Formula; Space group; Case; Functional; Remark; Result; measured
calcium indium fluoride (CaInF5); C2/c; F vacancy (VF), Wyckoff position 8f (0.24, 0.03, 0.63); r2SCAN with HSE06 band edges; further charges may be stable; "unpaired electrons (charge +1) 0.00; unpaired electrons (charge 0) 1; unpaired electrons (charge -1) 0.00"; -
C12H16CuN2O8; P-1; -; r2SCAN+rVV10; -; volume 9 Å³/atom; -
hafnium zirconium nitride (Hf3ZrN); Cm; -; r²SCAN; -; resistivity times mean free path along worst axis 110 ×10⁻¹⁶ Ω m²; -
zinc aluminum tin nitride (ZnAl2SnN4); Pm; -; PBEsol; -; lowest optical phonon at the zone centre (negative if imaginary) 109.6 cm⁻¹; -
monoclinic ScTaO4 (110)/orthorhombic BaMgF4 (010) stack; -; -; r2SCAN+rVV10; -; "work of separation 0.625 J/m²; shortest distance across 2.15 Å; interface dipole 0.930 eV"; -
Mg-Pd-Sn compound Mg2Pd2Sn; Immm; -; r²SCAN; -; resistivity times mean free path along worst axis 20.1 ×10⁻¹⁶ Ω m²; -
Mg in place of Ge or Si at the interface of Si0.5Ge0.5 on Ge(001); -; 1.55×10¹⁴ per cm²; HSE06; the alloy is an ordered stand-in; "segregation energy (from the interior of Ge) 0.03 eV; segregation energy (from the interior of Si0.5Ge0.5) -0.39 eV; partition energy (inside Si0.5Ge0.5 less inside Ge) 0.42 eV"; -
Mn3OF5; C2/m; -; r2SCAN+U; -; "rms displacement at 298 K (F, a) 0.115 Å; rms displacement at 298 K (F, b) 0.112 Å; rms displacement at 298 K (F, c) 0.123 Å"; -
β-Si3N4; P63/m; -; PBEsol+D3(BJ); -; formation energy -1.5 eV/atom; formation enthalpy -828 kJ/mol (powder, 298.15 K, fluorine combustion calorimetry)
La2Sc2Ge2C; I4/mmm; -; r²SCAN; -; "quadrupole coupling size (Sc) 56.1 MHz; highest NQR line (Sc) 12.0 MHz; field gradient Vzz (Ge) 0.02 ×10²¹ V/m²; field gradient Vzz (C) 0.62 ×10²¹ V/m²; field gradient's asymmetry (C) 0.00"; -
ruthenium silver oxide (RuAgO4); C2/c; Co-on-Ru substitution (CoRu), 1 of 4 replaced; r2SCAN+rVV10; -; substitution energy 2.0 eV; -
Tb-Ga compound TbGa3; Pm-3m; -; r²SCAN; -; "field gradient Vzz (Tb) 0.00 ×10²¹ V/m²; field gradient Vzz (Ga) 7.40 ×10²¹ V/m²; field gradient's asymmetry (Ga) 0.00; quadrupole coupling size (Ga) 30.6 MHz; highest NQR line (Ga) 15.3 MHz"; -
Be2C; Fm-3m; C vacancy; r2SCAN with HSE06 band edges; further charges may be stable; "zero phonon line (hole capture at charge +1) 1.57 eV; relaxation energy (hole capture at charge +1) 0.43 eV; mean phonon energy (hole capture at charge +1) 90 meV; lower bound on the Huang Rhys factor (hole capture at charge +1) 4.8; classical barrier to nonradiative capture (hole capture at charge +1) 0.75 eV; emission peak if radiative (hole capture at charge +1) 1.14 eV"; -
Ac2S2Te; P-3m1; (11-20) face, t_film = 9.7 Å; TASK; -; surface ionization energy 4.4 eV; -
BSi2As; I-42d; +1% (100) biaxial strain, out-of-plane dimension fixed; HSE06; -; "calculated smallest direct gap 0.629 eV; energy relative to the unstrained cell 2.769 meV/atom; mean in-plane stress, positive in tension 2.692 GPa"; -
Sc-Mg-Ni compound Sc2MgNi2; P4/mbm; -; r²SCAN; -; "mean Bader charge (Sc) 1.45 e; mean Bader charge (Mg) 1.26 e; mean Bader charge (Ni) -2.08 e"; -
Nb-Co-Al-Bi compound Nb2Co2AlBi; I-42d; at a temperature of 300 K; r²SCAN; -; "cubic forces at classical thermal displacements percent of harmonic 11; four phonon percent of heat carrying phonons scattering 2; tunnelling percent of conductivity 2"; -
BiMn3(BO3)4; C2; -; r2SCAN+U; -; "shear modulus 58.4 GPa; Young's modulus 155 GPa; Poisson ratio 0.33; density 4.93 g/cm³; hydrostatic bulk modulus 133 GPa; universal anisotropy index 1.1"; -
Mn-Ru-Bi compound MnRu2Bi; Fm-3m; -; OFR2; -; volume 16 Å³/atom; -
Cu-Ga compound Cu3Ga; Fm-3m; -; HSE06; -; volume 13 Å³/atom; -
manganese germanide (Mn5Ge3); P63/mcm; -; r²SCAN; without LO-TO splitting; highest zone-center phonon 347 cm-1; -
TiNbSiC; P-6m2; -; MS2; -; calculated band gap 0.0 eV; -
vanadium tungsten ruthenium carbide (VWRuC); P-6m2; -; SevenNet-l3i5 (machine-learned potential); -; bulk modulus 277 GPa; -
hexagonal Na3As (10-11)/hexagonal SrP (10-10) stack; -; -; r2SCAN+rVV10; -; "work of separation 0.94 J/m²; shortest distance across 2.76 Å; interface dipole -0.71 eV"; -
amorphous Ge0.12Te0.49Se0.39; -; -; r2SCAN+rVV10; a learned potential made the glass; "density 5.008 g/cm³; Young's modulus 16.417 GPa; mean coordination 2.317; mean bond length 2.578 Å; formation energy 0.003 eV/atom"; -
rubidium lithium mercury bromide (RbLiHgBr4); P21/m; -; r2SCAN+rVV10; -; "quadrupole coupling size (Li) 0.021 MHz; highest NQR line (Li) 0.010 MHz"; -
silver phosphate; R3c; -; r²SCAN; -; "mean on site force constant (Ag) 67 N/m; mean on site force constant (P) 885 N/m; mean on site force constant (O) 289 N/m"; -
sodium indate; R-3m; -; derived from AMSET without the carriers' screening of phonons (r2SCAN's bands fitted to HSE06's, with spin-orbit coupling), and from the phonons' Boltzmann equation (r2SCAN); -; peak figure of merit with holes at 600 K for the lattice scaled from 300 K 0.090; -
BN/WSeTe heterobilayer; -; -; r2SCAN+rVV10 with HSE06 band edges; this method failed a lab check: barrier for holes; hole barrier from the lower sheet into the upper 2.12 eV; -
Fm-3m ThN(100) on I-4 BAsO4(100); -; -; r2SCAN+rVV10; this method failed a lab check: work of separation; work of separation 3.02 J/m²; -
C10H15N5O6PbS2; P-1; -; r2SCAN+rVV10; -; "calculated least direct gap 2.54 eV; calculated band gap with spin-orbit coupling 2.39 eV"; -
Eu3WO6(BO3); P63; -; r²SCAN; -; site moments (Eu) 5.96 μB; -